First-principles data

compound & experiment & functional & spin moment of Ti [μB] \\
\hline
perovskite YTiO₃ & ordered moment = 0.753 μB (for Ti, the component along the 7.6 Å axis, at 2 K, by neutron diffraction, on a powder) & BEEF-vdW & 0.66 \\